With r2SCAN+rVV10, we obtain for Pd5Br2Cl8 (space group C2/m) a density ρ of 4.59 g/cm3, a formation energy with respect to competing phases of 41 meV per atom and an E_coh per atom of 2.99 eV per atom.
Calculations on NaNiSe2 (space group R-3m) with r2SCAN+rVV10 yield a density ρ of 5.17 g/cm3, a formation energy with respect to competing phases of 40 meV per atom, an E_coh per atom of 3.52 eV per atom and a D(EF) of 0.35 per eV per atom.
With r2SCAN+U+rVV10, we obtain for F3 Mn1 Na1 (space group Pnma) a density ρ of 3.61 g/cm3 and a formation energy with respect to competing phases of -8 meV per atom. As measured, it has a density of 3.48 g/cm³.
With GGA-PBE, we obtain for wurtz-stannite AgCd2GaS4 a density ρ of 4.57 g/cm3, a formation energy with respect to competing phases of 0 meV per atom and an E_coh per atom of 2.95 eV per atom. As measured, it has a density of 4.7557 g/cm³ (orthorhombic, X-ray density).
With r²SCAN, we obtain for LiNi2H3 (space group C2/m) a density ρ of 5.43 g/cm3, a formation energy with respect to competing phases of 64 meV per atom, an E_coh per atom of 3.16 eV per atom and a D(EF) of 0.22 per eV per atom.
Calculations on Na2SO3 (space group P-3) with r²SCAN yield a density ρ of 2.69 g/cm3, a formation energy with respect to competing phases of 69 meV per atom and an E_coh per atom of 4.08 eV per atom. When Na2SO3 (P-3) is measured, the density is 2.633 g/cm³ (given as specific gravity) and the cohesive energy is 2364 kJ/mol, or 4.0835 eV per atom (enthalpy of atomisation at 298.15 K).
Calculations on Be2 O7 P2 (space group C2) with r2SCAN+rVV10 yield a density ρ of 2.49 g/cm3, a formation energy with respect to competing phases of 9 meV per atom and an E_coh per atom of 5.82 eV per atom.
Calculations on A15 Nb3Sn with GGA-PBEsol yield a density ρ of 9.094 g/cm3, an average nearest-neighbor distance of 2.705 Å, a lattice parameter a of 5.255 Å and an average distance from the Sn site to its 12 nearest neighbors of 2.938 Å. In experiments on it, the density is 8.95 g/cm³ (Cr3Si type) and a = 5.29 Å (X-ray diffraction).
With r2SCAN+rVV10, we obtain for La2 Te1 (space group P4/nmm) a density ρ of 6.97 g/cm3, an E_coh per atom of 4.84 eV per atom and a D(EF) of 0.679 per eV per atom.
Calculations on Ge1 Mg1 Sr1 (space group Pnma) with GGA-PBE yield a density ρ of 3.90 g/cm3, an E_coh per atom of 2.82 eV per atom and a D(EF) of 0.02 per eV per atom.
With r²SCAN, we obtain for B1 Hg2 Sc6 (space group P-3m1) a density ρ of 6.05 g/cm3, an E_coh per atom of 3.80 eV per atom and a D(EF) of 0.54 per eV per atom.
Calculations on M'-YTaO4 (space group P2/c) with r²SCAN yield a density ρ of 7.506 g/cm3, an average nearest-neighbor distance of 1.979 Å, a lattice parameter a of 5.121 Å, a b of 5.466 Å, a c-axis length of 5.311 Å and an angle between the a and c axes of the conventional cell of 96.45 degrees. Experiment gives YTaO4 (P2/c) a = 5.295, b = 5.46, c = 5.108 Å (M' monoclinic, 300 K, P2/a setting, powder XRD, on the paper's own axes). Experiment gives YTaO4 (M' monoclinic, P2/c) a density of 7.55 g/cm³ (lightly doped phosphor).
With r2SCAN+U, we obtain for Fe11 Ni12 O32 Ti1 (space group R3m) a density ρ of 5.41 g/cm3, a formation energy with respect to competing phases of 10 meV per atom and a D(EF) of 0.25 per eV per atom.
Calculations on Ca1 In4 Pd1 (space group Cmcm) with r²SCAN yield a density ρ of 7.10 g/cm3, a formation energy with respect to competing phases of 11 meV per atom, an E_coh per atom of 3.16 eV per atom and a D(EF) of 0.32 per eV per atom.
Calculations on Ag4 Hf3 Sn4 (space group P-43m) with r²SCAN yield a density ρ of 9.15 g/cm3, an E_coh per atom of 3.97 eV per atom and a D(EF) of 0.055 per eV per atom.
Calculations on Ca1 O6 Sr2 W1 (space group P21/c) with r²SCAN yield a density ρ of 5.93 g/cm3, a formation energy with respect to competing phases of -40 meV per atom and an E_coh per atom of 6.13 eV per atom.